DFT results

Compound, Symmetry, Case, measured, Method, Result
Ta3SI7, P3m1, -, -, r2SCAN+rVV10 shifted to the HSE06 gap, "theoretical absorption edge offset above Eg 0.09 eV; E_onset (direct absorption, α = 10/μm) 1.68 eV; absorption coefficient at 589 nm from direct transitions 7.7 per μm; maximum theoretical PV efficiency for a 0.5-micrometer-thick absorber (direct absorption only) 31.0 %"
Nb2MoGa2, P4/mbm, -, -, r²SCAN, modulus of rigidity 93.6 GPa; elastic modulus (E) 241 GPa; Poisson's ratio (μ) 0.29; density ρ 8.66 g/cm3; bulk modulus (K) 191 GPa; Ranganathan–Ostoja-Starzewski anisotropy index 1.4
Y2VO5, C2/c, -, -, HSE, high-frequency relative permittivity 3.79; refraction index 1.95; birefringence Δn 0.077; normal-incidence reflectivity from ε∞ 0.103; electronic polarizability 12.9 Å³ per formula unit
V3B2 (221), P4/mbm, -, -, r²SCAN, surface energy 3.87 J/m2
NaBi2PaS6, R3, -, -, r2SCAN+rVV10, electric field gradient Vzz at Na 0.29 ×10²¹ V/m²; Na quadrupolar asymmetry parameter ηQ 0.00; magnitude of e²qQ/h at the Na site 0.739 MHz; frequency of the uppermost Na NQR line 0.370 MHz; electric field gradient Vzz at Pa 4.96 ×10²¹ V/m²; Pa quadrupolar asymmetry parameter ηQ 0.00
alpha-tetrathiafulvalene (C6H4S4), -, at 4 GPa, "C6H4S4 (P21/c) at ambient pressure: volume = 13.85 Å³/atom (98 K, diffraction)", r2SCAN+D3(BJ), volume 11.4 Å^3/atom
CaZn3In, Cmme, -, -, r²SCAN, hyperbolic bandwidth 0.00 eV; avg. Im ε_inter for λ from 800 to 2500 nm 28
Ba2SrSn2Sb4, C2/m, -, -, GGA-PBEsol, bulk modulus K 25 GPa
GaAl3AsSb3, P3m1, -, -, optB88-vdW, heat of formation -0.27 eV per atom
Pd5Si, C2/m, interstitial B atom, -, r²SCAN, single-atom boron binding energy in the host 0.39 eV; partial atomic volume of a single added B atom 9.2 Å³; change in total magnetic moment of the cell on adding one B atom 0.00 Bohr magnetons
Au5InSb, P4/mmm, -, -, r²SCAN, 5d-projected local density of states at the Fermi level per eV per gold atom 0.095; 5s-projected local density of states at the Fermi level per eV per indium atom 0.14; 5p-projected local density of states at the Fermi level per eV per indium atom 0.34; 5s-projected local density of states at the Fermi level per eV per antimony atom 0.042; 5p-projected local density of states at the Fermi level per eV per antimony atom 0.58
NH4CN7, P21, -, -, r2SCAN+rVV10, mean net atomic charge of C from Bader analysis 1.52 e; mean net atomic charge of H from Bader analysis 0.50 e; mean net atomic charge of N from Bader analysis -0.44 e
SrPd3B, Pm-3m, -, -, r²SCAN, 450 nm reflectance 45 %; 550 nm reflectance 59 %; 633 nm reflectance 52 %; 650 nm reflectance 51 %
BaYCuTe3, Cmcm, Ba vacancy, -, HSE, acceptor level (0/-) above Ev 0.02 eV; acceptor level (0/-) below Ec 1.14 eV; double acceptor level (-/2-) above Ev 0.09 eV; double acceptor level (-/2-) below Ec 1.07 eV
NaF (100) on NaBr (100), -, -, -, r2SCAN+rVV10, interfacial work of separation 0.212 J/m2; minimum atom–atom distance between film and substrate 2.61 Å; dipole potential step across the interface -0.379 eV
cubic SrZrO3 (100)/Sb2TeSe2 (0001) stack, -, -, -, r2SCAN+rVV10 with HSE06 band edges, Ev(SrZrO3) - Ev(Sb2TeSe2) -1.18 eV; Ec(SrZrO3) - Ec(Sb2TeSe2) 3.16 eV